Calculated properties

Compound & Space group & Functional & Longitudinal elastic wave velocity [km/s] & Shear wave velocity [km/s] & Debye temperature (Θ$_{D}$) [K] & expt. \\
\hline
alpha-samarium metal & - & MS2 & 3.02 & 1.77 & 183 & longitudinal speed of sound 2.89 km/s, transverse speed of sound 1.64 km/s, Debye temperature 169 K (low-temperature limit) \\
rhombohedral elemental bismuth & - & vdW-DF2 & 2.03 & 1.08 & 96.6 & longitudinal speed of sound 2.18 km/s (polycrystal, 293 K), transverse speed of sound 1.1 km/s (polycrystal, 293 K), Debye temperature 120 K (moderate-temperature value) \\
C15b Ni$_{5}$Zr & - & revPBE+D3 & 6.12 & 3.41 & 493 & Debye temperature 485 K (AuBe5 type) \\
monoclinic gallium(II) telluride & No. 12 & r2SCAN+rVV10 & 2.85 & 1.66 & 166 & Debye temperature 158 K (monoclinic) \\